Task: estimate the r2SCAN, harmonic, at constant volume result for rhombohedral LaNaTe2 (R-3m) (element: Na).
Answer: constant-volume heat capacity at 298 K (r2SCAN, harmonic approximation) 97.6 J/(mol K)

Q: What does a learned potential, harmonic, at constant volume, on a structure that the potential relaxed and DFT didn't give for monoclinic VFeO4 (Cc)?
A: The MLIP harmonic C_V(298 K) is 109.8 J/(mol K).

Task: estimate the DFT (PBEsol) result for WC-type TaC.
Answer: lowest optical phonon frequency at Γ (imaginary shown as negative) 503.6 1/cm, mean coefficient of linear thermal expansion at room temperature 6.422 ×10⁻⁶ K⁻¹, α_⊥c(300 K) 6.128 ×10⁻⁶ K⁻¹, linear expansion coefficient α_∥c at room temperature 7.010 ×10⁻⁶ K⁻¹, average Grüneisen parameter at room temperature 2.011 and Cp (300 K) 40.76 J/(mol K)
Experimentally, TaC (B1 (NaCl), Fm-3m) has a linear thermal expansion coefficient of 6.3 10⁻⁶/K (MC_x). Experimentally, TaC (B1, Fm-3m) has a linear thermal expansion coefficient of 6.04 10⁻⁶/K. Experimentally, TaC (Fm-3m) has a heat capacity of 8.76 cal/(mol K) (298.15 K, low-temperature calorimetry).

Q: What does a learned potential, harmonic, at constant volume, on a structure that the potential relaxed and DFT didn't give for hexagonal Tc3CsTe3 (P6_3/m)?
A: The MLIP harmonic C_V(298 K) is 166.6 J/(mol K).

Q: What does PET-OMAD, quasi-harmonic to first order, at constant pressure (on a structure that the potential relaxed and DFT didn't) give for LiNO3 (R-3c)?
A: The C_p at room temperature (MLIP) is 84.0 J/(mol K).
Experimentally, it has a heat capacity of 83.3 J/(mol K) (298 K).

Task: estimate the DFT (PBEsol) result for cubic AgMgSb (F-43m).
Answer: lowest optical phonon frequency at Γ (imaginary shown as negative) 137.6 1/cm, mean coefficient of linear thermal expansion at room temperature 16.13 ×10⁻⁶ K⁻¹, average Grüneisen parameter at room temperature 1.840, Cp (300 K) 74.25 J/(mol K) and entropy at 298.15 K 118.95 J/(mol K)
As measured, it has a linear thermal expansion coefficient of 21 10⁻⁶/K (300 to 693 K, high-temperature powder X-ray diffraction).

Task: estimate the DFT (PBE) result for rock-salt KBr (Fm-3m) (at 1.5 GPa).
Answer: mean coefficient of linear thermal expansion at room temperature 27.61 ×10⁻⁶ K⁻¹, average Grüneisen parameter at room temperature 1.433, Cp (300 K) 50.64 J/(mol K) and entropy at 298.15 K 92.64 J/(mol K)
In the lab, KBr (Fm-3m) at ambient pressure shows a linear thermal expansion coefficient of 43 10⁻⁶/K (293 to 333 K) and a heat capacity of 52.3 J/(mol K) (300 K). In the lab, KBr (NaCl structure, Fm-3m) at ambient pressure shows a Grüneisen parameter of 1.46 (thermodynamic). In the lab, KBr (cubic, Fm-3m) at ambient pressure shows a standard entropy of 95.9 J/(mol K) (298 K).

Task: estimate the r2SCAN, harmonic result for trigonal GaSrGeH (P3m1).
Answer: vibrational entropy S_vib at 298 K (r2SCAN) 113.6 J/(mol K), softest cell-doubling zone-boundary phonon in r2SCAN (imaginary frequencies given as negative) 69 1/cm, maximum Γ-point phonon frequency ω_max (r²SCAN, no non-analytic term correction) 1200 1/cm, mode-averaged phonon frequency ω_avg from the r2SCAN meta-GGA 354 1/cm, ZPVE (r²SCAN) 65.9 meV per atom and wavenumber of the largest imaginary mode at the r²SCAN level (written as negative, 0 if absent) 0 1/cm

Q: What does DFT (PBEsol) give for B1 SrO?
A: The mean coefficient of linear thermal expansion at room temperature is 12.83 ×10⁻⁶ K⁻¹, the average Grüneisen parameter at room temperature is 1.634, the Cp (300 K) is 45.78 J/(mol K) and the entropy at 298.15 K is 54.86 J/(mol K).
In experiments on it, the linear thermal expansion coefficient is 13.95 10⁻⁶/K (cubic, 298 to 1473 K), the Grüneisen parameter is 1.74, the heat capacity is 10.8 cal/(mol K) (298 K) and the standard entropy is 54.4 J/(mol K) (298 K).

Task: estimate the PET-MAD, by thermodynamic integration result for hexagonal Nb2Zr3Ge3B (P6_3/mcm).
Answer: melting point predicted by a universal machine-learning interatomic potential 2168 K, melting enthalpy ΔH_m from a foundation-model potential 384.3 kJ/mol and volume change on melting (universal potential) 9.3 %

Task: estimate the a learned potential, harmonic, at constant volume, on a structure that the potential relaxed and DFT didn't result for cubic Rb2Ge2O3 (I2_13).
Answer: MLIP harmonic C_V(298 K) 151.2 J/(mol K)

Task: estimate the PBEsol, harmonic result for BeThN2 (R-3m).
Answer: ratio of upper to lower edge frequency of the lowest phonon band gap (PBEsol, 1 if no gap) 1.25, PBEsol zero-point energy 75.7 meV per atom, phonon entropy at 298 K calculated with the PBEsol functional 80.0 J/(mol K) and constant-volume heat capacity at 298 K (PBEsol, harmonic approximation) 73.2 J/(mol K)

Task: estimate the self-consistent phonons (a learned potential corrected by PBEsol, on DFT's structure as the potential relaxed it when warm) result for tetragonal InTlSe2 (I4/mcm) (temperature: 300).
Answer: vibrational Helmholtz free energy F_vib at room temperature from SCPH calculations with a PBEsol-corrected interatomic potential -72.8 meV per atom, S_vib(300 K) from SCPH with a PBEsol-corrected MLIP 195.2 J/(mol K) and temperature above which SCPH gives no imaginary phonon modes (PBEsol-corrected potential) 0.0 K

Q: What does DFT (PBEsol) give for cubic InZr3N4 (Pm-3m)?
A: The mean coefficient of linear thermal expansion at room temperature is 7.635 ×10⁻⁶ K⁻¹, the average Grüneisen parameter at room temperature is 1.835, the Cp (300 K) is 166.96 J/(mol K) and the entropy at 298.15 K is 172.64 J/(mol K).

Task: estimate the PBEsol, harmonic result for LaAu2Al2 (I4/mmm) (element: Au).
Answer: ratio of upper to lower edge frequency of the lowest phonon band gap (PBEsol, 1 if no gap) 1.66, PBEsol zero-point energy 28.8 meV per atom, phonon entropy at 298 K calculated with the PBEsol functional 190.0 J/(mol K), average Au vibrational frequency (PBEsol) 89 1/cm, average force constant of the Au atoms from DFT-PBEsol 120 N/m and Au RMS thermal displacement per Cartesian direction at 0 K from PBEsol 0.0345 Å

Q: What does DFT (PBEsol) give for chalcopyrite GaCuTe2?
A: The lowest optical phonon frequency at Γ (imaginary shown as negative) is 55.04 1/cm, the mean coefficient of linear thermal expansion at room temperature is 8.190 ×10⁻⁶ K⁻¹, the average Grüneisen parameter at room temperature is 0.926, the Cp (300 K) is 96.52 J/(mol K) and the entropy at 298.15 K is 161.08 J/(mol K).
As measured, it has a linear thermal expansion coefficient of 6.9 10⁻⁶/K.

Q: What does a learned potential, harmonic, at constant volume, on a structure that the potential relaxed and DFT didn't give for gamma-PdCl2?
A: The MLIP harmonic C_V(298 K) is 67.8 J/(mol K).
When PdCl2 (phase not stated) is measured, the heat capacity is 75.3 J/(mol K) (298.15 K).

Task: estimate the PBEsol, quasi-harmonic to first order, at constant pressure, with the electrons' part, if any result for orthorhombic Ga4Er (Imma).
Answer: isobaric heat capacity C_p at room temperature (PBEsol) 125.5 J/(mol K)

Q: What does DFT (PBEsol) give for half-Heusler LiInGe (F-43m)?
A: The lowest optical phonon frequency at Γ (imaginary shown as negative) is 183.0 1/cm, the mean coefficient of linear thermal expansion at room temperature is 16.96 ×10⁻⁶ K⁻¹, the average Grüneisen parameter at room temperature is 1.320, the Cp (300 K) is 71.40 J/(mol K) and the entropy at 298.15 K is 100.53 J/(mol K).

Task: estimate the a learned potential, quasi-harmonic to first order, at constant pressure, on a structure that the potential relaxed and DFT didn't result for hexagonal VLuC2 (P6_3/mmc).
Answer: C_p at room temperature (MLIP) 73.6 J/(mol K)

Q: What does r2SCAN, harmonic, at constant volume give for K2W3O9(TeO3) (P21/c)?
A: The constant-volume heat capacity at 298 K (r2SCAN, harmonic approximation) is 342 J/(mol K).

Task: estimate the DFT (PBEsol) result for Cd2ZnS3 (P3m1).
Answer: lowest optical phonon frequency at Γ (imaginary shown as negative) 35.64 1/cm, mean coefficient of linear thermal expansion at room temperature 4.517 ×10⁻⁶ K⁻¹, average Grüneisen parameter at room temperature 0.529, Cp (300 K) 138.12 J/(mol K) and entropy at 298.15 K 206.70 J/(mol K)

Q: What does DFT (PBEsol) give for trigonal MgPb2S2Se (P-3m1)?
A: The lowest optical phonon frequency at Γ (imaginary shown as negative) is 50.30 1/cm, the mean coefficient of linear thermal expansion at room temperature is 18.17 ×10⁻⁶ K⁻¹, the α_⊥c(300 K) is 15.59 ×10⁻⁶ K⁻¹, the linear expansion coefficient α_∥c at room temperature is 23.33 ×10⁻⁶ K⁻¹, the average Grüneisen parameter at room temperature is 2.032 and the Cp (300 K) is 148.86 J/(mol K).

Task: estimate the r2SCAN, harmonic, at constant volume result for rhombohedral Al3NiHo2 (R-3m) (element: Ni).
Answer: constant-volume heat capacity at 298 K (r2SCAN, harmonic approximation) 138.6 J/(mol K)